{"formula": "Sn4TeS3", "sg": "Pm", "xc": "r²SCAN+rVV10", "elastic constant (C44) [GPa]": 20.1, "elastic constant (C55) [GPa]": 20.8, "elastic constant (C66) [GPa]": 37.7, "elastic constant (C15) [GPa]": -1.0, "elastic constant (C25) [GPa]": -0.2, "elastic constant (C35) [GPa]": -0.1}
{"formula": "HfMnAl", "sg": "Imma, #74", "xc": "DFT (r2SCAN)", "bulk modulus [GPa]": 108}
{"formula": "Ti4ZnAl3", "sg": "P4/mmm, #123", "xc": "DFT (r2SCAN)", "elastic constant (C11) [GPa]": 221, "elastic constant (C12) [GPa]": 46.5, "elastic constant (C13) [GPa]": 87.6, "elastic constant (C33) [GPa]": 182, "elastic constant (C44) [GPa]": 118, "elastic constant (C66) [GPa]": 45.0}
{"formula": "Ti3VGa2", "sg": "Cmmm, #65", "xc": "DFT (r2SCAN)", "field gradient Vzz (V) [×10²¹ V/m²]": -1.07, "field gradient's asymmetry (V)": 0.78, "quadrupole coupling size (V) [MHz]": 1.35, "highest NQR line (V) [MHz]": 0.270, "field gradient Vzz (Ga) [×10²¹ V/m²]": 1.64, "field gradient's asymmetry (Ga)": 0.01}
{"formula": "Y3ScGa12", "sg": "P4/mmm", "xc": "DFT (r2SCAN)", "permittivity at 633 nm (ε1)": -13, "permittivity at 633 nm (ε2)": 35}
{"formula": "Ni3Ir", "sg": "Imm2", "xc": "DFT (r2SCAN)", "sizes of spin moments (with spin-orbit coupling, Ir) [μB]": 0.46, "net spin moment (with spin-orbit coupling) [μB per formula unit]": 2.54}
{"formula": "SnSe2", "sg": "I-42d, #122", "xc": "r²SCAN+rVV10", "bulk modulus [GPa]": 19}
{"formula": "Rb2NaNiF6", "sg": "I4/mmm, #139", "xc": "hybrid DFT (HSE06)", "calculated least direct gap [eV]": 2.79}
{"formula": "Sr(AsF3)(AsF6)2", "sg": "P2_12_12_1, #19", "xc": "DFT (r2SCAN)", "nearest neighbours (As–F) [Å]": 1.70, "nearest neighbours (Sr–F) [Å]": 2.45}
{"formula": "C20H16N4O16Pr2", "sg": "P-1, #2", "xc": "r²SCAN+rVV10 shifted to the HSE06 gap", "refractive index at 589 nm (at 40° from b)": 1.62, "refractive index at 589 nm (at 24° from a)": 1.87, "refractive index at 589 nm (at 26° from c)": 2.02}
{"formula": "Co2ZnSn", "sg": "Fm-3m, #225", "xc": "DFT (r2SCAN)", "states at the Fermi level per eV per atom of its element (Co 3d)": 0.60, "states at the Fermi level per eV per atom of its element (Zn 3d)": 0.015, "states at the Fermi level per eV per atom of its element (Sn 5s)": 0.018, "states at the Fermi level per eV per atom of its element (Sn 5p)": 0.19}
{"formula": "InAl3Sb3As", "sg": "P3m1, #156", "xc": "DFT (r2SCAN)", "formation energy [eV per atom]": -0.29}
{"formula": "K2H6SiO6", "sg": "R-3", "xc": "DFT (r2SCAN)", "lowest optical phonon at the zone centre (negative if imaginary) [cm⁻¹]": 115.7, "mean electronic relative permittivity": 2.458, "long-wavelength refractive index (mean over directions)": 1.568, "birefringence (extraordinary less ordinary index)": 0.022}
{"formula": "Be2MgHgSe4", "sg": "I-4", "xc": "DFT (PBEsol)", "calculated band gap [eV]": 1.65}
{"formula": "Bi3In5S12", "sg": "C2/m, #12", "case": "vacancy on the Bi sublattice, 4i site at (0.45, 0, 0.29), under the growth conditions most favorable for the defect", "xc": "r²SCAN with HSE06 band edges", "remark": "further charges may be stable", "formation energy with Fermi level at valence band top (charge +1) [eV]": 0.41, "formation energy with Fermi level at valence band top (charge -1) [eV]": 2.30, "formation energy with Fermi level at valence band top (charge -3) [eV]": 4.16}
{"formula": "Ca2AlOsO6", "sg": "P2_1/c, #14", "xc": "DFT (r2SCAN)", "distance to the next valence band of its spin [eV]": 0.30}
{"formula": "amorphous strontium-titanium-oxygen (20 at.% Sr, 20 at.% Ti and 60 at.% O)", "case": "N on the O site, arithmetic mean over sites", "xc": "hybrid DFT (HSE06)", "remark": "this method failed its lab check; a learned potential made the glass", "transition level above valence band (+1/0) [eV]": 2.63, "transition level below conduction band (+1/0) [eV]": 2.18, "transition level above valence band (0/-1) [eV]": 2.05, "transition level below conduction band (0/-1) [eV]": 2.76, "transition level above valence band (+1/-1) [eV]": 2.34, "transition level below conduction band (+1/-1) [eV]": 2.47}
{"formula": "delafossite AgRhO2", "sg": "R-3m, #166", "xc": "DFT (r2SCAN)", "quadrupole coupling size (O) [MHz]": 0.771, "highest NQR line (O) [MHz]": 0.231}
{"formula": "Au2GaBr6", "sg": "C2/c, #15", "xc": "r²SCAN+rVV10", "calculated band gap [eV]": 0.00}
{"formula": "ZnRuSbO6", "sg": "P42nm", "xc": "DFT (r2SCAN)", "elastic constant (C11) [GPa]": 233, "elastic constant (C12) [GPa]": 182, "elastic constant (C13) [GPa]": 146, "elastic constant (C33) [GPa]": 413, "elastic constant (C44) [GPa]": 89.9, "elastic constant (C66) [GPa]": 177}
{"formula": "Sr2CrNbO6", "sg": "Fm-3m", "xc": "r²SCAN+U", "elastic constant (C11) [GPa]": 351, "elastic constant (C12) [GPa]": 94.7, "elastic constant (C44) [GPa]": 102}
{"formula": "Hf4PtPd", "sg": "P4/mmm", "case": "-1.2% uniaxial strain along [001]", "xc": "hybrid DFT (HSE06)", "volume [Å³ per atom]": 19.4}
{"formula": "Fd-3m YNi2(111) on P42/mnm GeO2(101)", "xc": "r²SCAN+rVV10", "remark": "this method failed a lab check: work of separation", "work of separation [J/m²]": 4.55}
{"formula": "YZrNbN3", "sg": "P2_1/m, #11", "xc": "DFT (r2SCAN)", "states at the Fermi level per eV per atom of its element (Y 4d)": 0.14, "states at the Fermi level per eV per atom of its element (Zr 4d)": 0.34, "states at the Fermi level per eV per atom of its element (Nb 4d)": 0.84, "states at the Fermi level per eV per atom of its element (N 2p)": 0.13}
{"formula": "AgTiWO6", "sg": "C2/c, #15", "xc": "DFT (r2SCAN)", "field gradient Vzz (Ag) [×10²¹ V/m²]": -10.9, "field gradient's asymmetry (Ag)": 0.36, "field gradient Vzz (Ti) [×10²¹ V/m²]": 2.11, "field gradient's asymmetry (Ti)": 0.35, "quadrupole coupling size (Ti) [MHz]": 12.6, "highest NQR line (Ti) [MHz]": 2.67}
{"formula": "rock-salt YN", "sg": "Fm-3m, #225", "case": "ε_biax = +1.5% in the (001) plane, all other strains zero", "xc": "DFT (PBEsol)", "lowest optical phonon at the zone centre (negative if imaginary) [cm⁻¹]": 136.1}
{"formula": "CdPb2O2At2", "sg": "C2/m, #12", "xc": "r²SCAN+rVV10", "mean Bader charge (Cd) [e]": 1.03, "mean Bader charge (Pb) [e]": 1.22, "mean Bader charge (O) [e]": -1.22, "mean Bader charge (At) [e]": -0.51}
{"formula": "WIr7", "sg": "Fm-3m", "xc": "DFT (r2SCAN)", "states at Fermi level with spin-orbit coupling [per eV per atom]": 0.62, "cohesive energy with spin-orbit coupling [eV/atom]": 6.68}
{"formula": "CsBaAs", "sg": "Pnma, #62", "xc": "r²SCAN+rVV10", "field gradient Vzz (Cs) [×10²¹ V/m²]": 4.89, "field gradient's asymmetry (Cs)": 0.99, "quadrupole coupling size (Cs) [MHz]": 0.406, "highest NQR line (Cs) [MHz]": 0.078, "field gradient Vzz (Ba) [×10²¹ V/m²]": 7.19, "field gradient's asymmetry (Ba)": 0.36}
{"formula": "BaAg4Au8", "sg": "I4/mmm, #139", "xc": "DFT (r2SCAN)", "plasma frequency [eV]": 4.63, "rms Fermi velocity [×10⁵ m/s]": 8.75, "resistivity times mean free path [×10⁻¹⁶ Ω m²]": 21.1, "lowest plasma frequency [eV]": 4.56, "highest plasma frequency [eV]": 4.66, "resistivity times mean free path along best axis [×10⁻¹⁶ Ω m²]": 21.0}
{"formula": "β-SeO2", "case": "-1.6% (001) biaxial strain", "xc": "r²SCAN+D3(BJ)", "volume [Å³ per atom]": 13.9, "observed": "unstrained SeO2 (P42/mbc): volume 14.65 Å³/atom (173 K, diffraction)"}
{"formula": "SrMg2Ag4", "sg": "I4/mmm, #139", "xc": "DFT (r2SCAN)", "phonon-limited resistivity at 300 K along the best direction in r2SCAN, with any correction for spin-orbit coupling [μΩ cm]": 10.83}